Calculated properties

Q: What does r2SCAN + spin-orbit coupling give for free carriers (electrons) in rhombohedral Au3AgS2 in #166?
A: The peak relaxation-time-normalized power factor at room temperature with S at least 100 μV K⁻¹ in absolute value is 4.6 ×10¹⁰ W/(m K² s).

Q: What does MS0 give for Mo6AlSi in P4/mmm?
A: The formation energy from the elements is 0.11 eV/atom.

Task: estimate the HSE06+D3(BJ) result for NaMnAs in P4/nmm (remark: not the ground state).
Answer: electronic density of states near the Fermi level (within about 0.2 eV) 0.230 states/eV per atom, spin polarisation in the vicinity of the Fermi level -16.17 % and largest on-site spin moment 3.863 Bohr magnetons
Measurements on it find an ordered moment of 4.01 μB (for Mn, at 14 K, by neutron diffraction).

Q: What does DFT-r2SCAN give for tetragonal Pd3RuLa2As4 in #115?
A: The Ru quadrupolar coupling constant C_Q (absolute value) is 72.5 MHz and the Ru NQR frequency ν_NQR (highest line) is 21.8 MHz.